First-principles data

SrAgAl₃ (space group I4mm, no. 107) by r²SCAN -> reflectivity at 450 nm 55 %, reflectivity at 550 nm 58 %, reflectivity at 633 nm 59 %, reflectivity at 650 nm 58 %
In₂AlP₃ (space group I-4m2, no. 119) by r²SCAN (remark: signs depend on the cell's orientation) -> piezoelectric stress constant (e15) 0.01 C/m2, piezoelectric stress constant (e31) 0.03 C/m2
amorphous 20.5In₂O₃·34.9SnO₂·34.9ZnO·9.6ZrO₂ by r2SCAN+rVV10 (remark: a learned potential made the glass) -> high-frequency dielectric constant ε∞ 4.43, ε_static 18.0
antifluorite magnesium silicide, -2% (111) biaxial strain by GGA-PBEsol -> ΔE vs. the undeformed cell 7.423 meV per atom, ⟨σ∥⟩ (tension positive) -2.913 GPa
MgIr₂Al (space group Fm-3m, no. 225), Mössbauer hyperfine parameters of 193Ir by r²SCAN -> Ir IS vs. Ir metal -0.39 mm/s, nuclear quadrupole splitting of Ir 0.00 mm/s
Zr₄CuO₂ (space group Cmcm, no. 63) by r²SCAN -> CIE L* 79, a* -1, CIELAB b* 3, chroma in the CIE L*a*b* colour space 3
PuMnBe2H8 (space group P-31m) by r²SCAN -> net magnetization 0.0 μ_B/atom
Ca₂RuSn₃ (space group P6₃/mmc, no. 194) by r²SCAN -> fraction of incident sunlight absorbed by an opaque specimen 44 %, daylight transmission at 10 nm thickness 15 %, hyperbolic spectral bandwidth Δ(ħω) 0.00 eV, absorptive part ε2 of the interband dielectric function averaged from 800 to 2500 nm 20
C2H6KN4O4P (space group Fdd2), (010) surface, ending in H (out of NH) over NH (out of NH2), CO, O, H (out of NH2), NH, KP, N (out of NH) and NH2, from the bulk band edges by HSE -> surface ionization potential 6.7 eV
Ga₀.₃₁₂₅Al₀.₆₈₇₅As–Ge heterointerface, strained to Ge (110) by HSE06 with spin–orbit coupling -> Ev(first layer) - Ev(second layer) -1.043 eV, calculated energy gap of the first layer 1.948 eV, calculated energy gap of the second layer 0.716 eV
Cs2Ce2NpS6 (space group C2/m) by r2SCAN+rVV10 shifted to the HSE06 gap -> zero-frequency electronic refractive index 2.07, ε∞ 4.28, refractive index n (λ = 589 nm) 2.29, optical birefringence (λ → ∞) 0.225, 589 nm birefringence 0.467, threshold energy for direct absorption of 1 per micrometer 2.40 eV
VCrW₆ (space group Pmmn, no. 59), 2/2 superlattice by GGA-PBEsol -> near-Fermi-level density of states (DOS, window half-width ≈ 0.4 eV) 0.526 states/eV per atom
Na₃Tm₂SbTe₆ (space group C2/m, no. 12) by r2SCAN+rVV10 -> ΔEf -1.2 eV per atom
Y₅Ni₂Cu (space group I4/mcm, no. 140) by r²SCAN -> reflectivity at 450 nm 51 %, reflectivity at 550 nm 56 %, reflectivity at 633 nm 57 %, reflectivity at 650 nm 58 %
SrBiO2I (space group Cmcm) by r²SCAN -> V/N 23 A^3/atom [experiment: volume = 22.80 Å³/atom (diffraction)]
Sr₃In₂P₄ (space group Pnnm, no. 58), p-type conduction by r2SCAN with spin–orbit coupling (remark: The undoped crystal's own electrons and holes change the coefficient by 10 μV/K or more up to 10¹⁸ per cm³ at 900 K, and the second set's often at heavier doping and lower temperature too. Those values hang on the gap, and on giving electrons and holes the same relaxation time. r2SCAN usually makes a gap too narrow. HSE06 gives these bands a gap of 1.33 eV) -> thermoelectric power at 600 K and a carrier density of 1e+18 cm⁻³ 569 μV K⁻¹, thermoelectric power at 600 K and a carrier density of 1e+19 cm⁻³ 374 μV K⁻¹, thermoelectric power at 600 K and a carrier density of 1e+20 cm⁻³ 196 μV K⁻¹, thermoelectric power at 600 K and a carrier density of 1e+21 cm⁻³ 77 μV K⁻¹